Ag3AuIn3O8 (P-1); r²SCAN shifted to the HSE06 gap; refractive index at 589 nm (at 56° from c): 2.13; refractive index at 589 nm (at 25° from b): 2.25; refractive index at 589 nm (at 38° from a): 2.49
CoLi4O4 (P-1); r²SCAN+U; electron density of states mass: 17 m_e; effective density of conduction states at 300 K: 1.7e+21 per cm³; distance to the next conduction band of its spin: 0.02 eV; hole mass: 7.0 m_e; hole density of states mass: 8.6 m_e; effective density of valence states at 300 K: 6.3e+20 per cm³
ordered Sr0.5Ca0.5Ti2O5 (P1), -3% biaxial strain parallel to (100); HSE06; calculated smallest direct gap: 4.645 eV; energy relative to the unstrained cell: 15.29 meV/atom; mean in-plane stress, positive in tension: -6.192 GPa
Ni4PdSe8 (C2/m); r²SCAN; interband ε2 (0.5 eV): 69; interband ε2 (0.75 eV): 45; interband ε2 (1 eV): 36; interband ε2 (1.25 eV): 30; interband ε2 (1.5 eV): 28; interband ε2 (2 eV): 16
TaCoNi2 (Pmmn); r²SCAN; volume: 12.1 Å³/atom
melt-quenched amorphous Hf-Al-Zr-O (cation ratio Hf:Al:Zr = 76:13:11); r²SCAN with HSE06's shift (remark: a learned potential made the glass); calculated Tauc gap: 5.407 eV; refractive index at 633 nm: 2.077
Am (Fm-3m); r²SCAN; states at the Fermi level: 1.01 per eV per atom
CHf2Mg (P6_3/mmc); r²SCAN; energy of formation: -0.54 eV/atom
Bi3ZnZr5 (P6_3/mcm); r²SCAN; energy of formation: -0.52 eV/atom
CdZnSe2 (P3m1), holes; r²SCAN + spin-orbit coupling; highest power factor over relaxation time (300 K): 5.5 ×10¹⁰ W/(m K² s); highest power factor over relaxation time (600 K): 17 ×10¹⁰ W/(m K² s); highest power factor over relaxation time (900 K): 34 ×10¹⁰ W/(m K² s)
InGaAlSb3 (Imm2), Mg on In's site; r²SCAN+rVV10 with HSE06 band edges; transition level above valence band (0/-1): 0.02 eV; transition level below conduction band (0/-1): 0.93 eV
NaRaSe4Ta (P2_1/m); r²SCAN+rVV10; energy of formation: -1.40 eV/atom
FeBrCl (Cmc21); r²SCAN+U+rVV10; energy above hull: 10 meV/atom; density: 4.02 g/cm³
BaO3Si (C2/c), temperature: 600 K; r²SCAN; lattice thermal conductivity within one 100 nm grain (a): 1.1 W/(m K); lattice thermal conductivity within one 100 nm grain (b): 1.1 W/(m K); lattice thermal conductivity within one 100 nm grain (c): 1.3 W/(m K)
FeV6Sb3O24 (R3); r²SCAN+U; electron mass (in the ab plane): 2.3 m_e; electron mass (along c): 4.1 m_e
ordered NaInS1.5Se0.5 (C2), using the Ag2In2S3Se cell parameters; PBEsol; lowest optical phonon at the zone centre (negative if imaginary): 20.98 cm⁻¹
AlPt4Sc3 (P4/mmm); r²SCAN; field gradient Vzz (Al): -0.35 ×10²¹ V/m²; field gradient's asymmetry (Al): 0.00; quadrupole coupling size (Al): 1.25 MHz; highest NQR line (Al): 0.375 MHz
FeSb2Tm6 (P-62m); r²SCAN+rVV10; mean Bader basin volume (Tm): 19.9 Å³; mean Bader basin volume (Fe): 31.8 Å³; mean Bader basin volume (Sb): 38.5 Å³
Cl6CrCsRb2 (P2_1/c); r²SCAN+U+rVV10; net moment: 0.30 μB/atom
SnCl4·5H2O (C2/c); r²SCAN+rVV10; bulk modulus: 19 GPa
C9H11O3N (P1); r²SCAN+rVV10; electrons per atom (filled shells, C 2p): 2.7; band centre from the valence band top (filled shells, C 2p): -5.47 eV; electrons per atom (filled shells, H 1s): 0.6; band centre from the valence band top (filled shells, H 1s): -6.22 eV; electrons per atom (filled shells, O 2p): 4.5; band centre from the valence band top (filled shells, O 2p): -4.65 eV
CuNaS3Zr (Cmcm); r²SCAN; lattice constant a: 3.703 Å; lattice constant b: 12.93 Å; lattice constant c: 9.779 Å; density: 3.886 g/cm³; mean distance to the nearest neighbour: 2.435 Å; vs measured: a = 3.688, b = 12.838, c = 9.726 Å (single crystal, single-crystal X-ray diffraction, on the paper's own axes)
Fe5Na3O9 (C2/c); r²SCAN+U; mean electron mass: 38.00 m_e
BiNbO4 (Cmc2_1), mobile electrons; r²SCAN + spin-orbit coupling; highest power factor over relaxation time (300 K): 4.9 ×10¹⁰ W/(m K² s); highest power factor over relaxation time (600 K): 12 ×10¹⁰ W/(m K² s); highest power factor over relaxation time (900 K): 21 ×10¹⁰ W/(m K² s)
P63/mmc Hf(10-10) on R-3m B6P(10-11); r²SCAN+rVV10; shortest distance across: 2.29 Å; interface dipole: -1.13 eV
GaInO3 (R-3), small hole polaron; r²SCAN; trapping energy: 0.46 eV; level above valence band: 1.62 eV; distortion energy: 1.16 eV
Pd3Te (Fm-3m); r²SCAN; shear modulus: 20.1 GPa; Young's modulus: 57.7 GPa; Poisson ratio: 0.43; density: 11 g/cm³; hydrostatic bulk modulus: 146 GPa; universal anisotropy index: 21
CdF8Tl2 (C2/m); r²SCAN; field gradient Vzz (Tl): -17.1 ×10²¹ V/m²; field gradient's asymmetry (Tl): 0.39; field gradient Vzz (Cd): 7.89 ×10²¹ V/m²; field gradient's asymmetry (Cd): 0.46
Ti2AlN(0001) [P6_3/mmc]/CaNb2O4(010) [Pbcm] junction; r²SCAN+rVV10 (remark: this method failed a lab check: work of separation); work of separation: 1.15 J/m²
Hf3MnN4 (Pm-3m); r²SCAN; net moment: 0.00 μB/atom
Au7Rh (Fm-3m); r²SCAN; unscreened plasma energy of free electrons: 4.93 eV; lowest plasmon: 21.10 eV; plasmonic quality −ε1/ε2 at 633 nm: 1.0; sunlight absorbed by an opaque piece: 30 %; daylight through a 10 nm film: 28 %; mean interband ε2 from 800 to 2500 nm: 52
Ge5Ru3Tb2 (Ibam); r²SCAN; plasma frequency: 1.45 eV; rms Fermi velocity: 3.42 ×10⁵ m/s; resistivity times mean free path: 87.0 ×10⁻¹⁶ Ω m²; lowest plasma frequency: 0.81 eV; highest plasma frequency: 1.92 eV; resistivity times mean free path along best axis: 54.2 ×10⁻¹⁶ Ω m²